Simulation summary

Task: estimate the mBEEF result for Pd13Sn2 (P-1) (remark: doubtful: it includes the strain energy of another functional's geometry).
Answer: formation energy per atom -0.3 eV/atom

Q: What does DFT-r2SCAN give for Nd2Ni2Cd (P4/mbm, no. 127)?
A: The formation energy per atom is -0.3 eV/atom.

Task: estimate the DFT-r2SCAN result for Zr3Te (P4/mmm).
Answer: formation energy per atom -0.5 eV/atom

Task: estimate the BEEF-vdW result for InBr (indium(I) bromide) (Cmcm, no. 63).
Answer: formation energy per atom -0.8 eV/atom
Measurements on it find a formation enthalpy of -0.9084 eV/atom (298 K).

Q: What does r2SCAN+rVV10 give for rock salt yttrium antimonide?
A: The formation energy per atom is -1.4 eV/atom.
Measurements on YSb (Fm-3m) find a formation enthalpy of -249.3 kJ/mol (powder, high-temperature direct synthesis calorimetry).

Q: What does DFT-r2SCAN give for ScTa3 (C2/m)?
A: The formation energy per atom is 0.0 eV/atom.

Q: What does DFT-r2SCAN give for BaCaZr2O6 (P4/mmm, no. 123)?
A: The formation energy per atom is -3.5 eV/atom.

Task: estimate the DFT-r2SCAN result for La5In3 (I4/mcm).
Answer: formation energy per atom -0.5 eV/atom

Task: estimate the DFT-r2SCAN result for ScRhAl (I4mm, no. 107).
Answer: formation energy per atom -0.9 eV/atom

Q: What does r2SCAN+rVV10 give for Sc2SnO4 (Pca21)?
A: The formation energy per atom is -3.1 eV/atom.

Q: What does DFT-r2SCAN give for FrAgF5 (Immm)?
A: The formation energy per atom is -1.7 eV/atom.

Q: What does DFT-r2SCAN give for Ti4C3N (P4/mmm, no. 123) (remark: doubtful: two programs disagree under PBEsol)?
A: The formation energy per atom is -1.3 eV/atom.

Task: estimate the DFT (LDA) result for Sr4Sb2Se (I4/mmm, no. 139).
Answer: formation energy per atom -1.3 eV/atom

Task: estimate the DFT-HSE06 result for K2BaSnTe4 (P21212) (no spin).
Answer: formation energy per atom -1.1 eV/atom

Task: estimate the DFT-r2SCAN result for YZrSi2 (Amm2).
Answer: formation energy per atom -0.9 eV/atom

Q: What does DFT-r2SCAN give for Mg2RhSi2 (C2/m, no. 12)?
A: The formation energy per atom is -0.5 eV/atom.

Q: What does PET-MAD-S 1.6 (machine-learned potential) give for Bi2YS4I (C2/m, no. 12) (remark: doubtful: it relaxed to a cell whose proportions differ from the given one's by over 8%)?
A: The formation energy per atom is -1.1 eV/atom.

Q: What does LAK give for Hf3Zr2N5 (C2/m, no. 12) (remark: doubtful: it includes the strain energy of another functional's geometry)?
A: The formation energy per atom is -1.8 eV/atom.

Task: estimate the DFT-r2SCAN result for Mg4Pd7Ga6 (Im-3m, no. 229).
Answer: formation energy per atom -0.6 eV/atom

Task: estimate the r2SCAN+rVV10 result for Cu2InBSe4 (I-4).
Answer: formation energy per atom -0.3 eV/atom

Task: estimate the DFT-r2SCAN result for Li2CuP (P6_3/mmc, no. 194).
Answer: formation energy per atom -0.6 eV/atom

Task: estimate the DFT-r2SCAN result for CuVO3 (Cm, no. 8).
Answer: formation energy per atom -1.9 eV/atom

Task: estimate the DFT-PBEsol result for TaTiAlMo5 (I4mm, no. 107).
Answer: formation energy per atom -0.1 eV/atom

Q: What does r2SCAN+rVV10 give for Nb6FePt (Pm-3)?
A: The formation energy per atom is -0.2 eV/atom.

Q: What does DFT (LDA) give for ZrPd2Cu (I4/mmm, no. 139) (remark: doubtful: it includes the strain energy of another functional's geometry)?
A: The formation energy per atom is -0.6 eV/atom.

Task: estimate the SOGGA result for ZrSe (P63/mmc).
Answer: formation energy per atom -1.4 eV/atom

Task: estimate the DFT-r2SCAN result for W7Mo24Ge (Fm-3m, no. 225).
Answer: formation energy per atom 0.0 eV/atom

Q: What does DFT-r2SCAN give for Ho2PdGe6 (Amm2, no. 38)?
A: The formation energy per atom is -0.5 eV/atom.

Task: estimate the DFT-PBEsol result for Y5GaSe4 (I4/m, no. 87).
Answer: formation energy per atom -1.7 eV/atom

Q: What does r2SCAN0 give for BeF2 (beryllium fluoride) (P4_2/nmc, no. 137)?
A: The formation energy per atom is -3.5 eV/atom.
Experimentally, BeF2 (phase not stated) has a formation enthalpy of -1027 kJ/mol (298 K).

Task: estimate the DFT-r2SCAN result for Ca2Ni6BP (R-3m).
Answer: formation energy per atom -0.4 eV/atom

Task: estimate the r2SCAN+rVV10 result for NiAsTe4 (P2/m, no. 10).
Answer: formation energy per atom 0.0 eV/atom